{"formula": "Cu3Au(111)–Sn-terminated orthorhombic perovskite-structured CaSnO3(010) interface", "xc": "r²SCAN+rVV10", "remark": "this method failed a lab check: a work of adhesion's change between two substrates", "work of separation [J/m²]": 1.44, "work of adhesion (at most twice the metal's surface energy) [J/m²]": 1.44, "contact angle [degrees]": 97}
{"formula": "GeS2F12", "sg": "Pnnm", "xc": "r²SCAN+rVV10", "distance to the next valence band [eV]": 0.00}
{"formula": "strontium orthostannate", "sg": "P4_2/ncm", "case": "Se_O (site 1 of 3), substitution level 1/16", "xc": "rev-vdW-DF2", "remark": "doubtful: it includes the strain energy of another functional's geometry", "substitution energy [eV]": 5.06}
{"formula": "Y2Rh3PdIn2", "sg": "P3m1", "xc": "r²SCAN", "remark": "metallic, and in good metals electrons carry most of the heat", "bulk over shear modulus": 3.05, "longitudinal sound speed [km/s]": 4.45, "transverse sound speed [km/s]": 2.13, "mean sound speed [km/s]": 2.39, "Debye temperature [K]": 264, "minimum lattice thermal conductivity [W/(m K)]": 0.67}
{"formula": "Hf4CN", "sg": "P-3m1", "xc": "r²SCAN", "volume [Å³/atom]": 15.9}
{"formula": "Pd3Pt2Sn2", "sg": "C2/m", "xc": "r²SCAN", "mean Bader basin volume (Pd) [Å³]": 16.1, "mean Bader basin volume (Pt) [Å³]": 19.7, "mean Bader basin volume (Sn) [Å³]": 14.8}
{"formula": "Sr3P2O8(01-12) (R-3m) on LaAlO3(10-14) (R-3c), lattice match 3", "xc": "r²SCAN+rVV10", "work of separation [J/m²]": 1.52, "shortest distance across [Å]": 2.44, "interface dipole [eV]": -0.732}
{"formula": "SrCaN", "sg": "C2/m", "xc": "r²SCAN", "phonon-limited resistivity at 300 K [μΩ cm]": 9.9}
{"formula": "Sr2ZrGeO6", "sg": "I4/m", "xc": "SCAN", "volume [Å³/atom]": 12.4}
{"formula": "MnRh5In4", "sg": "P4/mmm", "xc": "r²SCAN", "electrons per atom (filled shells, In 5p)": 2.0, "band centre from the Fermi level (filled shells, In 5p) [eV]": -4.20}
{"formula": "zinc aluminum selenide", "sg": "Cm", "xc": "r²SCAN", "electronic permittivity by r2SCAN": 4.75}
{"formula": "brannerite-type zinc metavanadate", "case": "(010) plane strained biaxially by +3%, remaining dimensions unchanged", "xc": "MS1", "calculated band gap [eV]": 2.59, "lab value": "unstrained ZnV2O6 (C2/m): band gap 2.09 eV (powder, diffuse reflectance)"}